Computed values

With PBEsol, we obtain for La2ScAlO6 (P4/mcc) a hole mass (harmonic mean over directions) of 0.930 m_e and an energy relative to the I4/m order of 21.47 meV/atom.
With HSE06@PBE, we obtain for K2MgZnF6 (potassium magnesium zinc fluoride) (#225) a calculated band gap of 8.25 eV.
With r²SCAN, we obtain for ScP (scandium phosphide) (#216) a formation energy of -1.16 eV per atom. As measured, ScP (Fm-3m) has a formation enthalpy of -343 kJ/mol, or -1.78 eV/atom (298 K, Knudsen effusion at 1767-2209 K).
Calculations on BaNi2Ge (barium nickel germanide) (#194) with r²SCAN yield a resistivity at 300 K of a square wire 8 nm wide in r2SCAN of 19.8 μΩ cm.
With r²SCAN, we obtain for HfTiH3 (hafnium titanium hydride) (#160) a density of 8.19 g/cm³, a cohesive energy of 4.09 eV/atom and a states at Fermi level of 0.385 per eV per atom.
With r²SCAN, we obtain for KTl3PbS3 (potassium thallium lead sulfide) (#9) a volume of 28.7 Å³ per atom.
With r2SCAN+rVV10, we obtain for RbUO3Cl (P21/m) a formation energy of -2.95 eV per atom.
Calculations on Cs3Ag3P2 (cesium silver phosphide) (#194) with r²SCAN yield a formation energy of -0.31 eV per atom.